First-principles data

BAlN2 in P-4m2; WC; calculated minimum vertical band gap 2.971 eV
I8PoPt in C2; HSE06; calculated direct band gap 1.57 eV
RuW3 in Pm-3m; r²SCAN; average volume per atom 15 Å3/atom
fluorite-type AuGa2, +1.5% (001) biaxial strain; PBEsol; average volume per atom 19 Å3/atom; vs experiment: unstrained AuGa2 (Fm-3m): volume 18.57 Å³/atom (diffraction)
ordered W0.25Mo0.75 in P4/mmm; PBE; average volume per atom 16 Å3/atom
NbGa2Al in I4/mmm; r2SCAN with the coupling to phonons; γ (r2SCAN) 1.44 mJ/(mol K²)
AsCdHSr in P3m1; r²SCAN; ρ 5.35 g/cm³; energy relative to competing phases 32 meV atom⁻¹; crystal binding energy relative to isolated atoms 2.75 eV per atom
BaBi2Zn in I4/mmm; r2SCAN+rVV10; ρ 8.15 g/cm³; energy relative to competing phases 1 meV atom⁻¹; crystal binding energy relative to isolated atoms 2.87 eV per atom; density of states at the Fermi energy 0.14 per eV per atom; vs experiment: density 7.98 g/cm³ (SrZnBi2 type, single crystal, X-ray density, X-ray diffraction)